| formula | space group | system | functional | remark | result | measured |
|---|---|---|---|---|---|---|
| CuFeSb | P4/nmm | - | DFT (r2SCAN) | metallic, and in good metals electrons carry most of the heat | κe at room temperature (Wiedemann–Franz, PBEsol) 35 W/m·K; B/G 2.31; longitudinal wave velocity 4.47 km s⁻¹; transverse acoustic velocity 2.34 km s⁻¹; Debye-averaged speed of sound 2.62 km s⁻¹; Debye temp. 310 K; minimum phonon thermal conductivity 0.80 W/m·K | - |
| CuNiYLa | Amm2 | - | DFT (r2SCAN) | metallic, and in good metals electrons carry most of the heat | electronic thermal conductivity from the Wiedemann–Franz law at room temperature 13 W/m·K; B/G 3.67; longitudinal wave velocity 3.56 km s⁻¹; transverse acoustic velocity 1.59 km s⁻¹; Debye-averaged speed of sound 1.80 km s⁻¹; Debye temp. 190 K; minimum phonon thermal conductivity 0.47 W/m·K | - |
| Sc2PtCuAl4 | Amm2 | - | DFT (r2SCAN) | metallic, and in good metals electrons carry most of the heat | electronic thermal conductivity from the Wiedemann–Franz law at room temperature 31 W/m·K; B/G 1.61; longitudinal wave velocity 6.11 km s⁻¹; transverse acoustic velocity 3.56 km s⁻¹; Debye-averaged speed of sound 3.95 km s⁻¹; Debye temp. 460 K; minimum phonon thermal conductivity 1.1 W/m·K | - |
| GaZnBa | C2/m | - | DFT (r2SCAN) | metallic, and in good metals electrons carry most of the heat | κe at room temperature (Wiedemann–Franz, PBEsol) 8.3 W/m·K; B/G 2.02; longitudinal wave velocity 3.10 km s⁻¹; transverse acoustic velocity 1.69 km s⁻¹; Debye-averaged speed of sound 1.89 km s⁻¹; Debye temp. 187 K; minimum phonon thermal conductivity 0.40 W/m·K | - |
| ZrAl4C4 | P-3m1 | - | DFT (r2SCAN) | metallic, and in good metals electrons carry most of the heat | electronic thermal conductivity from the Wiedemann–Franz law at room temperature 7.7 W/m·K; B/G 1.42; longitudinal wave velocity 9.64 km s⁻¹; transverse acoustic velocity 5.81 km s⁻¹; Debye-averaged speed of sound 6.42 km s⁻¹; Debye temp. 840 K; minimum phonon thermal conductivity 2.3 W/m·K | - |
| InCu7 | Fm-3m | - | DFT (r2SCAN) | metallic, and in good metals electrons carry most of the heat | electronic thermal conductivity from the Wiedemann–Franz law at room temperature 190 W/m·K; B/G 2.87; longitudinal wave velocity 4.77 km s⁻¹; transverse acoustic velocity 2.32 km s⁻¹; Debye-averaged speed of sound 2.61 km s⁻¹; Debye temp. 333 K; minimum phonon thermal conductivity 0.96 W/m·K | - |
| Fe6TiGe6 | P6/mmm | - | DFT (r2SCAN) | metallic, and in good metals electrons carry most of the heat | κe at room temperature (Wiedemann–Franz, PBEsol) 5.6 W/m·K; B/G 1.59; longitudinal wave velocity 5.82 km s⁻¹; transverse acoustic velocity 3.41 km s⁻¹; Debye-averaged speed of sound 3.78 km s⁻¹; Debye temp. 472 K; minimum phonon thermal conductivity 1.2 W/m·K | - |
| GaV3C | Cmcm | - | DFT (r2SCAN) | metallic, and in good metals electrons carry most of the heat | electronic thermal conductivity from the Wiedemann–Franz law at room temperature 10 W/m·K; B/G 2.10; longitudinal wave velocity 7.01 km s⁻¹; transverse acoustic velocity 3.78 km s⁻¹; Debye-averaged speed of sound 4.22 km s⁻¹; Debye temp. 549 K; minimum phonon thermal conductivity 1.5 W/m·K | - |
| Nb2Ge | I4/mcm | - | DFT (r2SCAN) | metallic, and in good metals electrons carry most of the heat | electronic thermal conductivity from the Wiedemann–Franz law at room temperature 11 W/m·K; B/G 2.00; longitudinal wave velocity 6.12 km s⁻¹; transverse acoustic velocity 3.35 km s⁻¹; Debye-averaged speed of sound 3.73 km s⁻¹; Debye temp. 432 K; minimum phonon thermal conductivity 1.1 W/m·K | - |
| IrGe2 | Pnnm | - | DFT (r2SCAN) | metallic, and in good metals electrons carry most of the heat | electronic thermal conductivity from the Wiedemann–Franz law at room temperature 25 W/m·K; B/G 1.96; longitudinal wave velocity 4.84 km s⁻¹; transverse acoustic velocity 2.67 km s⁻¹; Debye-averaged speed of sound 2.97 km s⁻¹; Debye temp. 343 K; minimum phonon thermal conductivity 0.85 W/m·K | - |
| Ta3ZrB4 | Pmm2 | - | DFT (r2SCAN) | metallic, and in good metals electrons carry most of the heat | electronic thermal conductivity from the Wiedemann–Franz law at room temperature 46 W/m·K; B/G 1.30; longitudinal wave velocity 6.66 km s⁻¹; transverse acoustic velocity 4.10 km s⁻¹; Debye-averaged speed of sound 4.53 km s⁻¹; Debye temp. 593 K; minimum phonon thermal conductivity 1.6 W/m·K | - |
| OsZr | Pm-3m | - | DFT (r2SCAN) | metallic, and in good metals electrons carry most of the heat | electronic thermal conductivity from the Wiedemann–Franz law at room temperature 180 W/m·K; B/G 1.99; longitudinal wave velocity 5.24 km s⁻¹; transverse acoustic velocity 2.88 km s⁻¹; Debye-averaged speed of sound 3.21 km s⁻¹; Debye temp. 367 K; minimum phonon thermal conductivity 0.91 W/m·K | - |
| L12 Ir3Ta | Pm-3m | at T = 300 K | DFT (r2SCAN) | metallic, and in good metals electrons carry most of the heat; the lattice part leaves out scattering by electrons, so may be too high | electronic thermal conductivity from the Wiedemann–Franz law at room temperature 94 W/m·K; lattice component of thermal conductivity (κl) 43 W/m·K; lattice thermal conductivity without isotope scattering 44 W/m·K; κL at 100 nm grain size 25 W/m·K; thermal diffusivity due to phonons 16 mm²/s; ρc_v 2.68 MJ/(m³ K); heat-capacity-weighted phonon–phonon linewidth in per cent of frequency 0.18 | - |
| Ba2Zn2GeSi | P-6m2 | - | DFT (r2SCAN) | metallic, and in good metals electrons carry most of the heat | κe at room temperature (Wiedemann–Franz, PBEsol) 10 W/m·K; B/G 1.39; longitudinal wave velocity 4.24 km s⁻¹; transverse acoustic velocity 2.57 km s⁻¹; Debye-averaged speed of sound 2.84 km s⁻¹; Debye temp. 281 K; minimum phonon thermal conductivity 0.58 W/m·K | - |
| HfZnGaAl | Pmmm | - | DFT (r2SCAN) | metallic, and in good metals electrons carry most of the heat | electronic thermal conductivity from the Wiedemann–Franz law at room temperature 100 W/m·K; B/G 1.44; longitudinal wave velocity 5.09 km s⁻¹; transverse acoustic velocity 3.05 km s⁻¹; Debye-averaged speed of sound 3.38 km s⁻¹; Debye temp. 398 K; minimum phonon thermal conductivity 0.97 W/m·K | - |
| NbTa | Pm-3m | - | DFT (r2SCAN) | metallic, and in good metals electrons carry most of the heat | electronic thermal conductivity from the Wiedemann–Franz law at room temperature 45 W/m·K; B/G 3.81; longitudinal wave velocity 4.50 km s⁻¹; transverse acoustic velocity 1.98 km s⁻¹; Debye-averaged speed of sound 2.24 km s⁻¹; Debye temp. 254 K; minimum phonon thermal conductivity 0.68 W/m·K | NbTa (alloy, Im-3m): Debye temperature = 239 K (calorimetric, T³ term of normal-state heat capacity) |
| orthorhombic SnAg3 | - | at T = 300 K | DFT (r2SCAN) | metallic, and in good metals electrons carry most of the heat; the lattice part leaves out scattering by electrons, so may be too high | electronic thermal conductivity from the Wiedemann–Franz law at room temperature 76 W/m·K; lattice component of thermal conductivity (κl) 1.1 W/m·K; lattice thermal conductivity without isotope scattering 1.1 W/m·K; κL at 100 nm grain size 0.99 W/m·K; thermal diffusivity due to phonons 0.52 mm²/s; ρc_v 2.16 MJ/(m³ K); heat-capacity-weighted phonon–phonon linewidth in per cent of frequency 7.1 | - |
| Al3Y5C4 | P4/mbm | - | DFT (r2SCAN) | metallic, and in good metals electrons carry most of the heat | electronic thermal conductivity from the Wiedemann–Franz law at room temperature 7.7 W/m·K; B/G 1.37; longitudinal wave velocity 6.83 km s⁻¹; transverse acoustic velocity 4.15 km s⁻¹; Debye-averaged speed of sound 4.58 km s⁻¹; Debye temp. 526 K; minimum phonon thermal conductivity 1.3 W/m·K | - |
| Mg2Si (magnesium silicide) | Pnma | at T = 300 K | DFT (r2SCAN) | metallic, and in good metals electrons carry most of the heat; the lattice part leaves out scattering by electrons, so may be too high | electronic thermal conductivity from the Wiedemann–Franz law at room temperature 12 W/m·K; lattice component of thermal conductivity (κl) 2.2 W/m·K; lattice thermal conductivity without isotope scattering 2.2 W/m·K; κL at 100 nm grain size 1.9 W/m·K; thermal diffusivity due to phonons 1.1 mm²/s; ρc_v 1.93 MJ/(m³ K); heat-capacity-weighted phonon–phonon linewidth in per cent of frequency 3.2 | Mg2Si (Fm-3m): thermal conductivity = 7.91 W/(m K) |
| AgPd3La4 | Pmm2 | - | DFT (r2SCAN) | metallic, and in good metals electrons carry most of the heat | electronic thermal conductivity from the Wiedemann–Franz law at room temperature 20 W/m·K; B/G 4.30; longitudinal wave velocity 3.31 km s⁻¹; transverse acoustic velocity 1.39 km s⁻¹; Debye-averaged speed of sound 1.58 km s⁻¹; Debye temp. 158 K; minimum phonon thermal conductivity 0.38 W/m·K | - |
| Mo4HfSc | F-43m | - | DFT (r2SCAN) | metallic, and in good metals electrons carry most of the heat | electronic thermal conductivity from the Wiedemann–Franz law at room temperature 40 W/m·K; B/G 3.02; longitudinal wave velocity 5.36 km s⁻¹; transverse acoustic velocity 2.57 km s⁻¹; Debye-averaged speed of sound 2.89 km s⁻¹; Debye temp. 328 K; minimum phonon thermal conductivity 0.85 W/m·K | - |
| C40 titanium disilicide | - | at T = 300 K | DFT (r2SCAN) | metallic, and in good metals electrons carry most of the heat; the lattice part leaves out scattering by electrons, so may be too high | electronic thermal conductivity from the Wiedemann–Franz law at room temperature 54 W/m·K; κph ∥ a 21 W/m·K; lattice thermal conductivity along [010] 21 W/m·K; κL,c 24 W/m·K | TiSi2 (Fddd): thermal conductivity = 46.4 W/(m K) (293 K) |
| Zn3AgCu2 | P4/mmm | - | DFT (r2SCAN) | metallic, and in good metals electrons carry most of the heat | electronic thermal conductivity from the Wiedemann–Franz law at room temperature 150 W/m·K; B/G 3.55; longitudinal wave velocity 4.38 km s⁻¹; transverse acoustic velocity 1.98 km s⁻¹; Debye-averaged speed of sound 2.24 km s⁻¹; Debye temp. 280 K; minimum phonon thermal conductivity 0.82 W/m·K | - |
| CuZrGeAs | P4/nmm | - | DFT (r2SCAN) | metallic, and in good metals electrons carry most of the heat | electronic thermal conductivity from the Wiedemann–Franz law at room temperature 42 W/m·K; B/G 1.64; longitudinal wave velocity 5.52 km s⁻¹; transverse acoustic velocity 3.20 km s⁻¹; Debye-averaged speed of sound 3.55 km s⁻¹; Debye temp. 414 K; minimum phonon thermal conductivity 1.0 W/m·K | - |
| Mo3V5 | Cmmm | - | DFT (r2SCAN) | metallic, and in good metals electrons carry most of the heat | electronic thermal conductivity from the Wiedemann–Franz law at room temperature 52 W/m·K; B/G 3.80; longitudinal wave velocity 6.13 km s⁻¹; transverse acoustic velocity 2.71 km s⁻¹; Debye-averaged speed of sound 3.06 km s⁻¹; Debye temp. 377 K; minimum phonon thermal conductivity 1.1 W/m·K | - |